With r2SCAN+rVV10, we obtain for trigonal CsNb6Se8 (cesium niobium selenide) [#147] a formation energy of -1.11 eV per atom.
Calculations on WC-type VN with the RPA on formation and cohesion (on PBE's orbitals) yield a formation energy by the RPA of -1.13 eV per atom and a cohesive energy by the RPA of 6.09 eV per atom. Measurements on VN (Fm-3m) find a formation enthalpy of -217.2 kJ/mol (298 K). Measurements on VN (cubic, Fm-3m) find a cohesive energy of 6.24 eV per atom (atomization enthalpy at 298 K, thermochemical cycle).
With PBEsol+DMFT at 600 K, we obtain for tetragonal TlMoO3 (thallium molybdenum oxide) [#99] (double counting: following, kelvin: 600) a magnetic ions' share of the states at the poorer edge of the gap by DMFT, taken as 0 if there is no gap or a wide band sets it of 0.0 %.
With the learned potential PET-MAD, at its own relaxed structure and not DFT's, we obtain for orthorhombic Li4BiSb (lithium bismuth antimonide) [#63] a volume in a learned potential, at its own relaxed structure of 20.77 Å³ per atom, a formation energy in a learned potential, at its own relaxed structures of -0.586 eV per atom and an energy above rivals in a learned potential, at its own relaxed structures of 52 meV per atom.
With r2SCAN+rVV10, we obtain for hexagonal TiS (titanium sulfide) [#187] a volume of 14.8 Å³ per atom. Experiment gives TiS (R-3m) a volume of 14.86 Å³/atom (diffraction).
Calculations on trigonal Cd3SnTe (cadmium tin telluride) [#156] with r2SCAN+rVV10 yield a magnetic moment of 0.00 μB per atom.
With DFT (PBE), we obtain for LiHSe [Ama2] a theoretical least direct gap of 2.66 eV.
With r2SCAN+U+rVV10, we obtain for tetragonal VMoO5 (vanadium molybdenum oxide) [#85] a density of 4.25 g/cm³ and an energy above competing phases of 5 meV/atom.
Calculations on monoclinic KH4ClF4 [#5] (gap: G0W0, wavelength: 157, thickness: 500) with r2SCAN+rVV10 with independent particles and G0W0's gap, at long wavelengths yield a long-wave refractive index by independent particles of 1.39 and a long-wave birefringence by independent particles of 0.074.
With DFT (PBE), we obtain for TaTiMoP3 [P3m1] a volume of 15.3 Å³ per atom.
Calculations on Li2AgB [P-3m1] with DFT (r2SCAN) yield a logarithmic mean energy of the phonons that couple in r2SCAN of 26.6 meV, a London penetration depth without defects in r2SCAN of 40 nm, a coherence length without defects in r2SCAN of 1784 nm, a spread of the superconducting gap over the Fermi surface in r2SCAN of 406 % and a product of λ and the phonons' mean square energy in r2SCAN of 1076 meV².
With DFT (r2SCAN), we obtain for cubic LiPd2P (lithium palladium phosphide) [#225] a magnetic moment of 0.00 μB per atom.
With DFT (PBE), we obtain for trigonal PbSnS2 (lead tin sulfide) [#156] (on the lattice of PbZnS2) a theoretical band gap of 0.00 eV. As measured, unstrained PbSnS2 (Pnma) has an optical gap of 1.05 eV.
With DFT (PBEsol), we obtain for ZrMo2 Laves phase (+2.4% biaxial strain in the (001) plane) a phonon-limited resistivity at 300 K of 13.8 μΩ cm.
Calculations on hexagonal Ca-Ni compound CaNi5 [#191] with DFT (r2SCAN) yield a spin polarisation of the current of 14 %, a lowest plasma frequency of any direction of 4.23 eV, a highest plasma frequency of any direction of 4.76 eV, a resistivity times mean free path of 10.4 10⁻¹⁶ Ω m², a resistivity times mean free path, along the best axis of 8.5 10⁻¹⁶ Ω m² and a resistivity times mean free path, along the worst axis of 11.7 10⁻¹⁶ Ω m².
Calculations on Al5As4Sb [R3m] with PET-OMAD-S (machine-learned potential) yield a bulk modulus of 62 GPa.
With DFT (r2SCAN), we obtain for monoclinic Cs3GaS3 (cesium gallium sulfide) [#12] a density of 3.77 g/cm³, an energy above competing phases of -38 meV/atom and a cohesive energy of 3.30 eV/atom.
Calculations on orthorhombic Mn5Cu8Sb (manganese copper antimonide) [#65] with r2SCAN+rVV10 yield a largest atomic moment of 3.99 μB, a magnetisation of 0.74 T, a size of the spin polarisation at Fermi level of 9 % and a lead of parallel spins over the best other order of -82 meV per magnetic atom.
Calculations on orthorhombic NH4In2I3 [#38] with rev-vdW-DF2 yield a volume of 24.9 Å³ per atom.
Calculations on 10^18.8 cm⁻³ Be-doped BP from growth at 1100 °C and anion share 0.24 with VASP (PBEsol with hybrid band edges) yield a log10 of the holes per cm³ of 18.52, an acceptor level of 0.0792 eV, a log10 of the solubility per cm³ of 19.09 and a supersaturation of -0.159 eV.
Calculations on B2 PdMg with DFT (PBEsol) yield a density of states within about 0.2 eV of the Fermi level of 0.427 states/eV per atom, a Drude plasma energy (mean over directions) of 7.578 eV and a resistivity times mean free path, ρλ (mean over directions) of 8.050 10⁻¹⁶ Ω m².
Calculations on cubic Sr-Mg compound SrMg2 [#227] with r2SCAN, from the optical spectrum yield a plasma energy of the free electrons of 4.45 eV.
Calculations on trigonal SiC2 [#164] with Tersoff (force field) yield a lowest optical phonon at the zone centre (negative if imaginary) of 270.0 cm⁻¹.
With DFT (PBE), we obtain for LiAg [Pm-3m] (on the lattice of ScAg) (remark: doubtful) a mean Fermi velocity of 8.973 10⁵ m/s.
With DFT (r2SCAN), we obtain for cubic TlBa2VO6 (thallium barium vanadium oxide) [#225] a density-of-states mass of the electrons of 0.68 mₑ, an electron mass in the lightest direction of 0.33 mₑ, an electron mass in the heaviest direction of 0.33 mₑ, an electrons' distance to the next band at their edge of 0.41 eV, a density-of-states mass of the holes of 12.57 mₑ and a hole mass in the lightest direction of 1.15 mₑ.
With r2SCAN+rVV10, we obtain for monoclinic MnWO4 (manganese tungsten oxide) [#13] a formation energy of -2.34 eV per atom. As measured, it has a formation enthalpy of -1305 kJ/mol (monoclinic, 298 K).
Calculations on Th2N2Se [P-3m1] with r2SCAN+rVV10 yield a density of 9.42 g/cm³, an energy above competing phases of -299 meV/atom and a cohesive energy of 7.24 eV/atom. In the lab, it shows a density of 9.43 g/cm³ (Ce2O2S type, X-ray density, X-ray diffraction).
Calculations on hexagonal WC with DFT (r2SCAN) yield a lowest optical phonon at the zone centre (negative if imaginary) of 568.7 cm⁻¹.
With r2SCAN+rVV10, we obtain for rhodium-site cobalt (12-fold site) in trigonal Rh3Si2 (rhodium silicide) [#164] (1 in 18) (remark: doubtful: it includes the strain energy of another functional's geometry) a substitution energy of 1.07 eV.
Calculations on trigonal SnGe2Te3 [#156] with hybrid DFT (HSE06) yield a theoretical least direct gap of 0.85 eV.
With DFT (r2SCAN), we obtain for monoclinic Mo4S2AsTe5 [#8] (middle pair) (remark: doubtful: it includes the strain energy of another functional's geometry) an interaction energy of the pair (negative for attraction) of 0.362 eV.
With DFT (PBE), we obtain for Ba2LuUO6 [P21/c] a magnetic moment of 0.10 μB per atom.